Formula, Space group, Case, Method, Remark, Result, expt.
zinc tin trioxide, R-3c, -, DFT-r2SCAN, -, bulk modulus B 192 GPa, -
molybdenite (moly disulfide), P63/mmc, "interstitial Co (Co_{i}), under the most favorable growth conditions for the defect", r2SCAN+rVV10 with HSE06 band edges, -, midgap formation energy 1.16 eV, -
barium indium oxide, P4/mmm, -, DFT-r2SCAN, -, softest optical mode frequency at q = 0 (negative if unstable) 61.56 1/cm, -
Ca8Mn3N8, C2/m, -, DFT-HSE06, -, calculated E_g (one spin channel) 1.68 eV, -
indium orthoarsenate, Cmcm, -, MACE-MPA-0 (machine-learned potential), -, softest optical mode frequency at q = 0 (negative if unstable) 86.98 1/cm, -
Hf6PtZn5, Immm, -, DFT-r2SCAN, -, density of electronic states at ε_F 0.67 per eV per atom, -
LaBiO2Te, I4mm, electrons, r2SCAN + SOC, "The undoped crystal's own electrons and holes change the coefficient by 10 μV/K or more up to 10¹⁹ per cm³ at 900 K, and the second set's often at heavier doping and lower temperature too. Those values hang on the gap, and on giving electrons and holes the same relaxation time. r2SCAN usually makes a gap too narrow. HSE06 gives these bands a gap of 1.01 eV", highest power factor normalised by the relaxation time at room temperature with a Seebeck coefficient of magnitude no less than 100 microvolts per K 3.3 ×10¹⁰ W/(m K² s), -
LaAuZn3, I4mm, -, DFT-r2SCAN, -, average net Bader charge per La atom 1.62 e; average net Bader charge per Au atom -1.24 e; average net Bader charge per Zn atom -0.13 e, -
LaCuZr2N4, P21/m, "substitutional Zn impurity at the Cu site (ZnCu), on 1 of 4 sublattice sites", DFT-r2SCAN, -, a 3.331 Å; b 11.26 Å; lattice constant c 5.768 Å; average bond length at the dopant site (4 nearest neighbors) 1.979 Å; per-atom volume change ΔV/V_0 0.243 %, -
Tl4HfTe4, R-3, -, r2SCAN+rVV10, -, E above hull 0.0 meV per atom; E_coh 3.47 eV per atom; density 8.53 g/cm³; E_form (SOC) -0.515 eV per atom, -
Ba2SrB2S6, C2/m, -, r2SCAN+rVV10, -, calculated smallest direct gap 2.45 eV, -
FeIrP, F-43m, -, DFT-r2SCAN, -, total magnetic moment per atom 0.00 μB/atom, -
Ta2Pd3Se8, Pbam, self-trapped electron, DFT-r2SCAN, no self-trapped carrier was found, self-trapping energy E_ST 0.00 eV, -
Zr3RhIrIn3, P-6, -, DFT-r2SCAN, -, free-carrier plasma frequency 3.4 eV; r.m.s. band velocity at the Fermi level 0.52 ×10⁶ m/s; spin-summed Fermi-level DOS 0.34 per eV per atom; λ_e-ph 0.27; transport electron-phonon coupling constant 0.30; phonon energy at which the cumulative transport electron-phonon coupling reaches half its total 14 meV, -
NaLaCoWO6, P21, temperature: 600 K, r2SCAN+U, -, lattice thermal conductivity (k_L) 1.8 W/m·K; lattice thermal conductivity without isotope scattering 1.8 W/m·K; κ_ph with boundary scattering for 100 nm grains 1.6 W/m·K; phonon thermal diffusivity 0.57 mm²/s; C_V/V 3.20 MJ/(m³ K); heat-capacity-weighted anharmonic phonon linewidth as a percentage of frequency 7.1, -
chalcopyrite BeSnAs2, I-42d, -, DFT-r2SCAN, -, static relative permittivity 13.3, -
"tetragonal K2MgH4 (001) covered by orthorhombic RuB2 (001), coincidence cell 2", -, -, r2SCAN+rVV10, -, d_min (film–substrate) 1.91 Å; interface dipole (ID) 2.94 eV, -
γ-indium sesquiselenide, -, -, r2SCAN+rVV10, -, "r2SCAN-BTE κ_l ∥ a at room temperature 1.28 W/m·K; lattice thermal cond. κ_latt ∥ b (T = 300 K, r2SCAN, Boltzmann eq.) 1.28 W/m·K; lattice thermal conductivity κ_L in the c direction at room temperature from the phonon BTE with the r2SCAN functional 1.26 W/m·K; phonon mean-free-path at a normalised accumulated thermal conductivity of 0.5 at room temperature (Peierls–Boltzmann equation, r²SCAN) 65.7 nm; direction-averaged phonon thermal conductivity of the isotopically pure crystal at room temperature from the Boltzmann transport equation with r2SCAN 1.29 W/m·K; four-phonon scattering rate of heat-carrying phonons normalized to their total rate at room temperature (Boltzmann equation, r2SCAN functional) 8.6 %", "In2Se3 (α): thermal conductivity 1.05 W/(m K) (300 K); In2Se3 (β, R-3m): thermal conductivity 60 W/(m K) (in the basal plane, 35 nm thick layer, micro-Raman with FEA)"
TaVIr2O8, Immm, -, DFT-PBEsol, -, softest optical mode frequency at q = 0 (negative if unstable) 43.97 1/cm, -
amorphous Al45Ti30Hf25 oxide, -, -, r2SCAN+rVV10, a learned potential made the glass, density 5.241 g/cm³; Young's modulus of elasticity 145.008 GPa; mean cation coordination number 5.360; mean nearest-neighbour bond distance 1.942 Å; formation energy per atom (E_form) -3.372 eV per atom, -
Y5Zn2Sb, I4/mcm, -, DFT-r2SCAN, -, cell volume per atom 26.2 A^3/atom, -
AgIn4SnS8, R3m, -, DFT-r2SCAN, -, real dielectric function ε_1(633 nm) 6.9; Im(ε) at 633 nm 1.2, -
ruthenium diselenide, Pa-3, substitutional I impurity at the Se site (ISe), r2SCAN with HSE06 band edges, -, (0/+) thermodynamic transition level above the valence band edge 1.25 eV; donor ionization energy (0/+) 0.01 eV, -
C8H32N4O16P4, I-4, pressure: 4 GPa, PBEsol+D3, -, electron band mass 1.21 m_0, -
C24H38N8O8, P-1, -, r2SCAN+rVV10, -, "number of 2p electrons per carbon atom in filled states 2.7; carbon 2p band centre (filled states only, valence band top at zero) -5.27 eV; number of 1s electrons per hydrogen atom in filled states 0.6; hydrogen 1s band centre (filled states only, valence band top at zero) -6.43 eV; number of 2p electrons per oxygen atom in filled states 4.9; oxygen 2p band centre (filled states only, valence band top at zero) -3.78 eV", -
YRh2Sn, P63/mmc, -, DFT-r2SCAN, -, width of the hyperbolic region 0.00 eV; average imaginary part of the interband relative permittivity (800–2500 nm) 38, -
NaWSbO6, Imma, -, DFT-r2SCAN, -, energy separation between the two highest valence bands 0.00 eV, -
C13H13ClN4O6, P-1, -, r2SCAN+rVV10, -, effective mass m_n* for electrons 3° away from the c axis 9.7 m_0; conduction-band effective mass at 3° from the a axis 19 m_0, -
LaCoRuP2, I-4m2, -, DFT-r2SCAN, "metallic, and in good metals electrons carry most of the heat", bulk modulus divided by modulus of rigidity 1.97; longitudinal sound velocity v_L 5.60 km s⁻¹; S-wave velocity V_S 3.08 km s⁻¹; average elastic wave velocity v_m 3.43 km s⁻¹; Debye temperature T_D 398 K; theoretical minimum κ_L 0.99 W/m·K, -
In3AlP4, P-43m, electrons, HSE06 + SOC, -, thermoelectric power at 900 K and a carrier density of 1e+18 cm⁻³ -414 uV/K; thermoelectric power at 900 K and a carrier density of 1e+19 cm⁻³ -233 uV/K; thermoelectric power at 900 K and a carrier density of 1e+20 cm⁻³ -153 uV/K, -
"an amorphous solid of 62.5% Si3N4, 37.5% AlN by moles", -, -, r2SCAN+rVV10, a learned potential made the glass, ion-clamped dielectric constant 4.19; static relative permittivity 9.13, -
Ba2OTe, P4/nmm, -, DFT-r2SCAN, -, calculated minimum direct band gap 2.196 eV, "band gap 2.93 eV (single crystal, optical absorption edge)"